Calculated properties

* barium indium ruthenium oxide Ba3InRu2O9 (space group P63/mmc): DFT (r2SCAN) K_0 134 GPa
* ilmenite-type ZnSiO3 (space group R-3): DFT (r2SCAN) elastic shear modulus 77.0 GPa, E 206 GPa, Poisson's coefficient ν 0.34, volumetric mass density 5.24 g/cc, incompressibility K 210 GPa, universal anisotropic index 4.2; vs experimental value: density = 5.253 g/cm³ (ilmenite, X-ray density, powder X-ray diffraction), bulk modulus = 216 GPa (powder, static compression to 12 GPa)
* C18H10N2O (space group P-1): r2SCAN+rVV10 shifted to the HSE06 gap n (λ = 589 nm, E at 24° to a) 1.57, principal refractive index at 589 nm (axis inclined 40° to c) 2.25, 589 nm refractive index along an indicatrix axis inclined at 30° to b 2.77
* PdSO3 (space group P21/m), temperature: 300 K: r2SCAN+rVV10 cubic anharmonic force as a percentage of the harmonic force at classical thermal displacements 14